DFT results

| Formula | Space group | Case | experiment | Theory | Result |
|---|---|---|---|---|---|
| SrLa2Ti2O7 (strontium lanthanum titanium oxide) | I4/mmm | double counting: following, kelvin: 600 | - | PBEsol+DMFT at 600 K | smaller of the magnetic-ion shares of the valence and conduction band edge states in DMFT, taken as 0 when no gap exists or a wide band sets it 0.0 %; electronic heat capacity coefficient by DMFT 22 mJ/(mol K²) |
| Sr | Fm-3m | - | linear thermal expansion coefficient 22.5 10⁻⁶/K (fcc, 293 K), Grüneisen parameter 1.1 (298 K, approximate), heat capacity 26.8 J/(mol K) (298.15 K, evaluated compilation), standard entropy 54.4 J/(mol K) (298 K) | PET-OMAD-S (machine-learned potential) | average linear CTE at 300 K 23.62 ppm/°C; Grüneisen parameter at 300 K 1.046; heat capacity at constant pressure (300 K) 25.25 J/(mol K); S(298.15 K) 53.62 J/(mol K) |